Calculated properties

At the r²SCAN shifted to the HSE06 gap level, LiTaO2 (P6_3/mmc) shows a calculated E_onset − Eg of 0.00 eV, a direct-transition absorption onset at α = 10 × 10⁴ cm⁻¹ of 2.98 eV, a direct absorption coefficient at 589 nm of 0.00 per μm and a theoretical maximum power conversion efficiency of a 0.5 μm thick solar cell from direct absorption of 8.6 %.
According to r2SCAN, aluminum arsenide (P4_2/mnm) has an electron effective mass in the ab plane of 0.28 m₀ and an electron effective mass along c of 0.39 m₀. Experimentally, AlAs (F-43m) has an electron mass of 0.71 m_e (low temperature) and an electron mass of 0.34 m_e (300 K, density-of-states, per valley).
According to PBEsol, platinum monoboride (C2/m) has an average volume per atom of 11.4 A^3/atom. As measured, PtB (P63/mmc) has a volume of 9.91 Å³/atom (diffraction).
At the r²SCAN+rVV10 level, C16H8F4I2N2S (C2/c) shows a dNN(C–H) of 1.08 Å, a dNN(C–F) of 1.34 Å, a dNN(C–N) of 1.34 Å, a shortest C–C bond length of 1.39 Å, a dNN(C–S) of 1.75 Å and a dNN(C–I) of 2.10 Å.